At the r2SCAN level, Ba₂MoSnAs₄ in P4₂/mcm shows a total magnetic moment per atom of 0.00 Bohr magnetons per atom.
At the r2SCAN level, Co₄Ni in Immm (-1.2% biaxial strain in the (100) plane) shows a total magnetic moment per atom of 1.61 Bohr magnetons per atom.
According to MS2, W₁₀O₂₉ in P2/m has a total magnetic moment per atom of 0.00 Bohr magnetons per atom.
According to r2SCAN, TiFeNiPt in Pmmm has a total magnetic moment per atom of 0.47 Bohr magnetons per atom.
At the r2SCAN level, Ag₂ReCl₆ in P3̄1m shows a total magnetic moment per atom of 0.00 Bohr magnetons per atom.
At the r2SCAN level, TiBeGe in P6₃/mmc shows a total magnetic moment per atom of 0.00 Bohr magnetons per atom.
At the r2SCAN level, Ti₅GeSi₂ in I4/mcm shows a total magnetic moment per atom of 0.00 Bohr magnetons per atom.
At the r2SCAN level, CaBeO2 in P3121 shows a total magnetic moment per atom of 0.00 Bohr magnetons per atom.
At the r2SCAN level, MnAu₂ in Cmcm shows a total magnetic moment per atom of 0.00 Bohr magnetons per atom. In the lab, MnAu2 (I4/mmm) shows a saturation moment per atom of 1.16 μB (in a saturating field, field-induced ferromagnetic state, above 20 kOe).
According to r2SCAN+U, NpTaO₄ in P2/c has a total magnetic moment per atom of 0.00 Bohr magnetons per atom.
According to AM05, FeAu₃ in Pmmn has a total magnetic moment per atom of 0.81 Bohr magnetons per atom. Measurements on FeAu3 (alloy, Fm-3m) find a saturation moment per atom of 0.725 μB.
According to PBEsol, BaTaCoO₆ in P312 (on the lattice of BaTaRhO6) has a total magnetic moment per atom of 0.22 Bohr magnetons per atom.
According to r2SCAN, GaTe in R3m has a total magnetic moment per atom of 0.00 Bohr magnetons per atom.
At the r2SCAN level, Sr₇Sb₂O₁₂ in R32 shows a total magnetic moment per atom of 0.00 Bohr magnetons per atom.
At the r2SCAN level, Ba₃ZnO₄ in P2₁/m shows a total magnetic moment per atom of 0.00 Bohr magnetons per atom.
At the r2SCAN level, Sc₂Co₃Ga in R3̄m shows a total magnetic moment per atom of 0.62 Bohr magnetons per atom.